Simulation summary

Task: estimate the r²SCAN+rVV10 result for MgPb2As2 (Cmc21).
Answer: mean atomic volume 27.1 A^3/atom

Q: What does r2SCAN meta-GGA give for intermetallic Ba$_2$Sr$_2$LiZn (Amm2, #38)?
A: The mean atomic volume is 44.7 A^3/atom.

Q: What does r2SCAN meta-GGA give for yttrium carbide (Y$_5$C) (R-3m, #166)?
A: The mean atomic volume is 28.3 A^3/atom.

Q: What does r²SCAN+rVV10 give for C9H12N4O4S (P-1)?
A: The mean atomic volume is 9.6 A^3/atom.

Q: What does PET-OMAD-S (machine-learned potential) give for In5Bi3S3 (Pmm2)?
A: The mean atomic volume is 34.6 A^3/atom.

Q: What does r2SCAN meta-GGA give for intermetallic Ca$_3$Sn$_4$ (Immm, #71)?
A: The mean atomic volume is 30.6 A^3/atom.

Q: What does r²SCAN+U give for barium manganese niobium oxide (Ba$_2$MnNbO$_6$) (I4/mmm, #139)?
A: The mean atomic volume is 13.5 A^3/atom.

Task: estimate the SevenNet-0 (machine-learned potential) result for magnesium copper gold germanide (Mg$_8$Cu$_5$AuGe$_2$) (C2/m, #12) (at a pressure of 8 GPa) (remark: doubtful: it relaxed to a cell whose proportions differ from the given one's by over 8%).
Answer: mean atomic volume 15.3 A^3/atom

Task: estimate the r2SCAN meta-GGA result for Sc6NiIn2 (P-62m).
Answer: mean atomic volume 22.2 A^3/atom

Task: estimate the HSE06 hybrid DFT result for intermetallic Mn$_2$Mg$_5$Ga (Pbam, #55).
Answer: mean atomic volume 20.0 A^3/atom

In experiments on PdH (Fm-3m), the volume is 8.52 Å³/atom (diffraction).
Q: What does AM05 give for palladium hydride (PdH) (Fm-3m, #225)?
A: The mean atomic volume is 8.4 A^3/atom.

Q: What does rVV10 give for intermetallic MnFe$_4$Co$_2$Pd (I4/mmm, #139)?
A: The mean atomic volume is 12.5 A^3/atom.

Q: What does r2SCAN meta-GGA give for intermetallic In$_3$Sc$_2$Os (P4/mmm, #123)?
A: The mean atomic volume is 22.1 A^3/atom.

Task: estimate the GGA-PBEsol result for AlGa$_2$NAs$_2$ (Imm2, #44).
Answer: mean atomic volume 18.0 A^3/atom

Task: estimate the r²SCAN+rVV10 result for C9H9N3O5 (P-1).
Answer: mean atomic volume 9.3 A^3/atom

As measured, PtS2 (P-3m1) has a volume of 18.26 Å³/atom (diffraction).
Q: What does r²SCAN+rVV10 give for 1T-PtS$_2$ (P-3m1, #164)?
A: The mean atomic volume is 18.7 A^3/atom.

Task: estimate the LDA+U result for silver copper fluoride (AgCuF$_6$) (P312, #149) (remark: doubtful: a missing or small moment may come from starting with too little spin, or none).
Answer: mean atomic volume 11.3 A^3/atom

Q: What does r2SCAN meta-GGA give for strontium tin silicide (Sr$_2$SnSi) (Amm2, #38)?
A: The mean atomic volume is 31.4 A^3/atom.

Task: estimate the WC result for lithium hafnium oxide (Li$_2$HfO$_3$) (Cmmm, #65).
Answer: mean atomic volume 10.6 A^3/atom

Task: estimate the GGA-PBEsol result for tungsten selenide (WSe$_4$) (P4/mcc, #124).
Answer: mean atomic volume 21.8 A^3/atom

Q: What does r²SCAN+rVV10 give for La$_4$GaTe$_2$Se (P2/m, #10)?
A: The mean atomic volume is 31.8 A^3/atom.

Task: estimate the GGA-PBEsol result for W$_3$NbC$_2$N$_2$ (Pmm2, #25).
Answer: mean atomic volume 10.3 A^3/atom

Task: estimate the r2SCAN meta-GGA result for ytterbium platinum silicide (YbPtSi) (Pnma, #62).
Answer: mean atomic volume 18.2 A^3/atom

Q: What does HSE06 hybrid DFT give for Al$_3$BN$_4$ (Pmn2$_1$, #31)?
A: The mean atomic volume is 9.1 A^3/atom.